Mg8Ag2In (space group Imm2) / r²SCAN / reflectivity at 450 nm 81 % / reflectivity at 550 nm 81 % / reflectivity at 633 nm 81 % / reflectivity at 650 nm 81 %
rhombohedral PrKS2 (space group R-3m) / r²SCAN+rVV10 / ab-plane effective electron mass 0.51 m_0 / c-axis electron effective mass 0.72 m_0
a-Ge18Se16Te66 / r²SCAN+rVV10 (remark: a learned potential made the glass) / cv (harmonic, 500 K) 0.224 kJ/(kg K) / cv (harmonic, 600 K) 0.225 kJ/(kg K)
Pt2Ge (space group Pnma) / r²SCAN / ratio of absorption cross-section to particle volume for a small sphere suspended in water at wavelengths of 400 to 700 nm 14 μm²/μm³ / ratio of absorption cross-section to particle volume for a small sphere suspended in water at wavelengths of 700 to 1350 nm 4.8 μm²/μm³
C4H12AlF5N10 (space group Fdd2) / r²SCAN+rVV10 / elastic constant C11 68.0 GPa / elastic constant C12 37.2 GPa / elastic constant C13 26.5 GPa / elastic constant C22 45.4 GPa / elastic constant C23 18.1 GPa / elastic constant C33 62.0 GPa
orthorhombic AgLaSrS3 (space group Pnma) / r²SCAN+rVV10 / energy above the hull (EAH) 70 meV per atom / cohesion energy 4.96 eV atom⁻¹ / D_calc 4.73 g/cm³
tetragonal KPN2 (space group I-42d) / r²SCAN / elastic constant C11 305 GPa / elastic constant C12 54.6 GPa / elastic constant C13 110 GPa / elastic constant C33 207 GPa / elastic constant C44 49.4 GPa / elastic constant C66 72.6 GPa
Sc4Ir3Sn (space group P4/mmm) / r²SCAN / bulk modulus 145 GPa
triclinic In3Sc3N2O2F20 (space group P1) / r²SCAN / elastic shear modulus 21 GPa / elastic modulus (E) 45 GPa
orthorhombic AlY2Ge3 (space group Pnma), (103)-oriented surface / r²SCAN / E_vac − EF 3.40 eV
tetragonal FeSrBa2O6 (space group I4/m) / PET-OMat-S (machine-learned potential) (remark: without LO-TO splitting) / highest phonon wavenumber at q = 0 (without LO–TO splitting) 618 cm⁻¹
monoclinic Sr3Li4Ge2N6 (space group C2/m) / HSE06 / lattice parameter a 6.120 Å / cell length b 10.00 Å / c-axis lattice parameter 6.293 Å / D_calc 4.484 g/cm³ / average distance from each atom to its closest neighbor 2.047 Å / β angle of the conventional unit cell 91.34 degrees [experiment: a = 6.14, b = 10.021, c = 6.313 Å (single crystal, on the paper's own axes)]
Ti2ZnN (space group R-3m) / r²SCAN / ratio of absorption cross-section to particle volume for a small sphere suspended in water at wavelengths of 400 to 700 nm 16 μm²/μm³ / ratio of absorption cross-section to particle volume for a small sphere suspended in water at wavelengths of 700 to 1350 nm 4.5 μm²/μm³
tetragonal Zr2ScAs (space group P42/n) / r²SCAN / D_calc 6.02 g/cm³ / formation energy ΔEcp relative to the most competing phases -14 meV per atom / cohesion energy 5.42 eV atom⁻¹ / N(EF) 0.62 per eV per atom
monoclinic Ga2PtRh3 (space group P2/m), +3% (001) biaxial strain / MACE-MPA-0 (machine-learned potential) / lowest ω_opt(Γ) (< 0 if imaginary) 42.13 cm⁻¹
ZrMnFe (space group Cmcm) / r²SCAN / bulk modulus 105 GPa
trigonal AlGa3PAs3 (space group P3m1) / r²SCAN / lowest ω_opt(Γ) (< 0 if imaginary) 53.22 cm⁻¹
B2 PtSc (space group Pm-3m) / r²SCAN / average net Bader charge per Sc atom 1.69 e / average net Bader charge per Pt atom -1.69 e
orthorhombic Sc3Ga2InN6 (space group Amm2), +1% (001) biaxial strain / r²SCAN / volume per atom 13.0 Å³/atom
trigonal Al3InN2P2 (space group P3m1), substitutional silicon on the aluminum site (Si_Al) (site 2 of 3), 1 of 12 replaced / LAK / N(E) within ~0.4 eV of EF 0.119 states/eV per atom
tetragonal Ir3MnZr4 (space group I4/mmm) / r²SCAN / calculated E_gap 0.00 eV
orthorhombic dicobalt silicide (space group Pnma) / revTPSS / D_calc 7.90 g/cm³ / N(EF) 0.81 per eV per atom [experiment: density 7.46 g/cm³ (X-ray)]
tetragonal beta-bismuth oxide / r²SCAN / rms vibrational amplitude of bismuth in the c direction at 298 K 0.094 Å / rms displacement of Bi perpendicular to c at 298 K 0.096 Å / rms vibrational amplitude of oxygen in the c direction at 298 K 0.116 Å / rms displacement of O perpendicular to c at 298 K 0.126 Å
orthorhombic HfAgYS4 (space group Imma), 600 K / r²SCAN / κL along a in a single 100 nm grain 0.91 W/m·K / intragranular κ_lat along the b axis (grain size 100 nm) 0.83 W/m·K / intragrain lattice thermal conductivity along c for a grain size of 100 nm 0.77 W/m·K